Simulation summary

Sc$_2$NiAu (space group P4/mmm) | r2SCAN meta-GGA | computed energy gap: 0.00 eV
CoPt$_3$ (space group C2/m), 120° spin spiral | DFT-LDA | computed energy gap: 0.00 eV
Ta$_3$CuAl$_2$ (space group P2/m) | HLE17 | computed energy gap: 0.00 eV
AuCuS (space group Cmcm), cell parameters taken from AgCuS | N12 | computed energy gap: 0.16 eV
YOF (space group Fddd) | HSE06 hybrid DFT | computed energy gap: 6.65 eV [measured: YOF (R-3m): band gap = 7.2 eV (powder)]
ZnSnSbAs (space group I2$_1$2$_1$2$_1$) | r2SCAN+rVV10 | computed energy gap: 0.00 eV
UPu$_4$S$_{10}$ (space group I4/m) | r2SCAN meta-GGA | computed energy gap: 0.00 eV
Cs$_2$S$_2$O$_7$ (space group C2/c) | HSE06 hybrid DFT | computed energy gap: 7.13 eV
Bi$_2$S$_3$ (space group R$\bar{3}$m) | HSE06 hybrid DFT | computed energy gap: 1.28 eV [measured: Bi2S3 (Pnma): band gap = 1.3 eV (298 K)]
Ag$_2$In$_4$Ni$_2$Bi$_3$Sb (space group C2) | BEEF-vdW | computed energy gap: 0.00 eV
Li2MgHgSb2 (space group P-4m2) | LC-ωPBE | computed energy gap: 4.72 eV
C$_{15}$H$_{13}$NiS$_4$ (space group P$\bar{1}$) | HSE06 hybrid DFT | computed energy gap: 1.76 eV